Calculated properties

InMg$_2$AgTe$_4$ (I-42m) / r2SCAN+rVV10 / density 4.86 g/cm³ / energy above competing phases 9 meV/atom / cohesive energy 3.10 eV/atom
Ag5ScF8 (C2) / r2SCAN / elastic constant (C46) -0.6 GPa
Ti$_2$ZrO$_6$ (P1) / r2SCAN / mean Bader basin volume (Zr) 10.0 Å³ / mean Bader basin volume (Ti) 7.0 Å³ / mean Bader basin volume (O) 12.4 Å³
InZr$_6$Sc (P-6m2) / r2SCAN / energy of formation -0.12 eV/atom
Mn$_2$LaC$_2$ (I4/mmm) / r2SCAN / plasma frequency 3.71 eV / rms Fermi velocity 3.81 ×10⁵ m/s / resistivity times mean free path 14.8 ×10⁻¹⁶ Ω m² / lowest plasma frequency 3.11 eV / highest plasma frequency 3.98 eV / resistivity times mean free path along best axis 13.3 ×10⁻¹⁶ Ω m²
Th$_2$LiNa$_3$Se$_6$ (C2/m) / r2SCAN+rVV10 / electron mass (along [101]) 0.68 m_e / electron mass (along b) 0.77 m_e / electron mass (along [10−1]) 1.4 m_e
VZnNaO$_4$ (R-3), temperature: 300 / Boltzmann equation in PET-MAD, on a structure that the potential relaxed and DFT didn't / mean lattice thermal conductivity at 300 K by the Boltzmann equation in a learned potential 0.91 W/(m K) / lattice thermal conductivity in its best direction at 300 K by the Boltzmann equation in a learned potential 0.92 W/(m K) / lattice thermal conductivity in its worst direction at 300 K by the Boltzmann equation in a learned potential 0.91 W/(m K) / ratio of the best direction's lattice thermal conductivity to the worst's at 300 K by the Boltzmann equation in a learned potential 1.02 / mean lattice thermal conductivity with one isotope of each element at 300 K by the Boltzmann equation in a learned potential 0.91 W/(m K) / mean width of the phonons, as a share of their frequency, at 300 K by the Boltzmann equation in a learned potential 6.47 %
ordered W$_{0.625}$Mo$_{0.375}$ (P4/mmm) / r2SCAN / unscreened plasma energy of free electrons 7.37 eV / least unscreened plasma energy over polarisations 7.20 eV / lowest plasmon 10.48 eV / sunlight absorbed by an opaque piece 37 % / daylight through a 10 nm film 16 % / width of hyperbolic range 0.00 eV
Sc$_8$CAs$_3$S$_3$ (R-3m) / r2SCAN / field gradient Vzz (C) -0.12 ×10²¹ V/m² / field gradient's asymmetry (C) 0.00 / field gradient Vzz (As) 1.68 ×10²¹ V/m² / field gradient's asymmetry (As) 0.90 / quadrupole coupling size (As) 12.7 MHz / highest NQR line (As) 7.13 MHz
CH$_6$GeI$_3$N$_3$ (P2$_1$/c) / r2SCAN+rVV10 / volume 18.1 Å³/atom; vs experimental value: volume 18.71 Å³/atom (293 K, diffraction)
amorphous Zr$_{0.62}$Si$_{0.26}$Ti$_{0.12}$ / r2SCAN (remark: a learned potential made the glass; this method failed its lab check) / total thermal conductivity (100 K) 1.72 W/(m K) / total thermal conductivity (150 K) 2.42 W/(m K) / total thermal conductivity (200 K) 3.10 W/(m K) / total thermal conductivity (250 K) 3.78 W/(m K) / total thermal conductivity (400 K) 5.78 W/(m K) / total thermal conductivity (500 K) 7.12 W/(m K)
MgCs$_2$Te$_2$ (P4$_2$/mcm) / r2SCAN+rVV10 / shear modulus 6 GPa / Young's modulus 16 GPa
Co$_3$YSi$_7$ (R-3c) / r2SCAN / elastic constant (C11) 317 GPa / elastic constant (C12) 85.9 GPa / elastic constant (C13) 76.3 GPa / elastic constant (C33) 385 GPa / elastic constant (C44) 134 GPa / elastic constant (C14) -5.3 GPa
AlFeTi (Cmcm) / r2SCAN / log moment slope with log volume 2.18 / hydrostatic bulk modulus 111 GPa
UTlK$_2$Te$_4$ (P2/m) / r2SCAN+rVV10 / electrons per atom (filled shells, K 3p) 6.0 / band centre from the Fermi level (filled shells, K 3p) -14.07 eV / electrons per atom (filled shells, Tl 6s) 1.7 / band centre from the Fermi level (filled shells, Tl 6s) -4.68 eV / electrons per atom (filled shells, Tl 6p) 1.3 / electrons per atom (filled shells, U 6d) 2.5
Ca$_2$SeH$_2$ (P-3m1) / PBEsol / lowest optical phonon at the zone centre (negative if imaginary) 151.8 cm⁻¹ / mean electronic relative permittivity 4.955 / long-wavelength refractive index (mean over directions) 2.226 / birefringence (extraordinary less ordinary index) -0.027
TaSi$_2$ deposited on Si(110), with segregated H / r2SCAN with HSE06 band edges (remark: this method failed its lab check) / electron barrier 0.48 eV / hole barrier 0.64 eV
MgMn$_2$P$_2$O$_8$ (C2) / r2SCAN+U / net moment 0.00 μB/atom
SnSbTe3 (P21/m) / rVV10 / lowest optical phonon at the zone centre (negative if imaginary) 33.73 cm⁻¹
hexagonal lanthanum(III) oxide, O vacancy hopping, 2+ charge state / CCSD(T) embedded in RPA+ (remark: not checked against measurements) / migration barrier (one hop, over the second shortest distance, 3.14 Å) 0.54 eV
RuYO$_4$ (P2$_1$/c) / r2SCAN / field gradient Vzz (Y) 7.91 ×10²¹ V/m² / field gradient's asymmetry (Y) 0.40 / field gradient Vzz (Ru) 3.28 ×10²¹ V/m² / field gradient's asymmetry (Ru) 0.31 / quadrupole coupling size (Ru) 36.5 MHz / highest NQR line (Ru) 10.7 MHz
AlAu$_3$Pd (C2/m) / r2SCAN (remark: metallic, and in good metals electrons carry most of the heat) / bulk over shear modulus 4.43 / longitudinal sound speed 3.58 km/s / transverse sound speed 1.49 km/s / mean sound speed 1.69 km/s / Debye temperature 198 K / minimum lattice thermal conductivity 0.57 W/(m K)
Li$_2$AlO$_4$B(001) surface (P2$_1$/c), terminated by O over B, from the bulk band edges / r2SCAN / surface ionization energy 6.69 eV
ZnNi$_9$Ti$_2$ (P4/mmm) / r2SCAN / log moment slope with log volume 1.29 / hydrostatic bulk modulus 206 GPa